Compound & Space group & System & Theory & Remark & Result & observed \\
\hline
Ga$_4$GeS$_7$ & Pc & - & DFT (r2SCAN) & - & m$_e$* 0.43 m₀ & - \\
Hf$_3$Zr$_3$GeSb$_2$ & P-62m & - & DFT (r2SCAN) & - & unscreened plasma frequency 1.78 eV; RMS Fermi velocity 2.83 ×10⁵ m/s; bulk resistivity × electron mean free path 48.1 ×10⁻¹⁶ Ω m²; min. plasma freq. 1.74 eV; ħω_p (max) 1.86 eV; figure of merit ρλ along the optimal transport axis 45.0 ×10⁻¹⁶ Ω m² & - \\
MgZn$_2$Ti$_2$Nb$_2$O$_{12}$ & R-3 & - & HSE06, of the electrons alone, at long wavelengths & - & Δn 0.310; refractive index n 2.135 & - \\
Sc$_3$In$_2$N$_5$ & R-3m & - & DFT-PBEsol & - & total (electronic + ionic) dielectric constant 44.2 & - \\
LaGe$_5$ & Immm & - & DFT (r2SCAN) & - & orbital-resolved DOS at E$_F$ for La 5d (eV⁻¹ per La atom) 0.44; orbital-resolved DOS at E$_F$ for La 4f (eV⁻¹ per La atom) 0.16; orbital-resolved DOS at E$_F$ for Ge 4s (eV⁻¹ per Ge atom) 0.052; orbital-resolved DOS at E$_F$ for Ge 4p (eV⁻¹ per Ge atom) 0.32 & - \\
MgZr$_3$Ru$_2$ & P4/mmm & - & DFT (r2SCAN) & - & closest Zr–Ru contact distance 2.82 Å; closest Mg–Zr contact distance 3.03 Å & - \\
samarium(III) telluride & Pnma & - & r2SCAN+rVV10 & 4f levels left out & theoretical minimum direct band gap 0.14 eV & band gap 0.7 eV \\
hexagonal RbMo3Se3 & P63/m & - & DFT (r2SCAN) & - & V$_{zz}$ at the Rb nucleus 2.40 ×10²¹ V/m²; asymmetry parameter η of the Rb EFG tensor 0.00; Rb quadrupolar coupling magnitude 7.74 MHz; highest Rb NQR frequency 3.87 MHz; V$_{zz}$ at the Mo nucleus -6.48 ×10²¹ V/m²; asymmetry parameter η of the Mo EFG tensor 0.73 & - \\
Mg$_4$IrIn$_3$ & P4/mmm & - & DFT (r2SCAN) & metallic, and in good metals electrons carry most of the heat & K/G 2.59; longitudinal elastic wave velocity (v$_l$) 3.72 km/s; transverse sound velocity 1.88 km/s; average speed of sound 2.10 km/s; Debye temperature (Θ$_D$) 228 K; minimum lattice thermal conductivity 0.55 W/(m K) & - \\
LiI(100) with an ErSb(100) overlayer & - & - & r2SCAN+rVV10 & - & shortest distance across the interface 2.89 Å; interface dipole 0.74 eV & - \\
InGaNAs(010) surface & Cm & t$_{film}$ = 5.5 Å & r2SCAN+rVV10 & - & valence band maximum below the vacuum level 5.00 eV & - \\
Hg$_3$H$_2$As$_2$O$_8$ & C2/c & - & hybrid DFT (HSE06) & - & theoretical bandgap 3.48 eV & - \\